Simulation summary

At the r2SCAN+U+rVV10 level, CrO(AsO4) (P21/c) shows a mean atomic volume of 11.1 Å³/atom.

At the r2SCAN level, Ba4HfAs4 (P-43n) shows a mean atomic volume of 35.5 Å³/atom.

According to r2SCAN+rVV10, PbGaIBr4 (C2/m) has a mean atomic volume of 39.1 Å³/atom.

At the r2SCAN level, Zr12AgAl3 (P4/mmm) shows a mean atomic volume of 21.0 Å³/atom.

According to r2SCAN, Rb3CrTe4 (I-43m) (-1% biaxial strain in the (001) plane) has a mean atomic volume of 41.3 Å³/atom.

At the r2SCAN level, YMoB3 (P21/m) shows a mean atomic volume of 11.5 Å³/atom.

At the r2SCAN level, CoSnSi (P21/m) shows a mean atomic volume of 15.6 Å³/atom.

According to r2SCAN, α′-Ag3In (Pm-3m) has a mean atomic volume of 18.3 Å³/atom. Experiment gives Ag3In (Pm-3m) a volume of 17.79 Å³/atom (diffraction).

According to r2SCAN, CrPd3Au2 (Cmmm) has a mean atomic volume of 15.7 Å³/atom.

At the r2SCAN level, Sr2NiCu3Sb4 (P-4m2) shows a mean atomic volume of 22.0 Å³/atom.

According to r2SCAN, WInO4 (P21/c) has a mean atomic volume of 12.2 Å³/atom.

According to r2SCAN, CoIn3 (P42/mnm) (+1.5% [110] uniaxial strain) has a mean atomic volume of 20.7 Å³/atom. Measurements on unstrained CoIn3 (P42/mnm) find a volume of 20.70 Å³/atom (diffraction).

At the r2SCAN+rVV10 level, Ni2As (Fm-3m) shows a mean atomic volume of 13.1 Å³/atom.

At the LDA level, CdPb4S5 (Immm) shows a mean atomic volume of 23.9 Å³/atom.

According to r2SCAN+U, Mn8O13F3 (P1) has a mean atomic volume of 9.8 Å³/atom.

According to r2SCAN, AlSiTe (R-3m) has a mean atomic volume of 28.0 Å³/atom.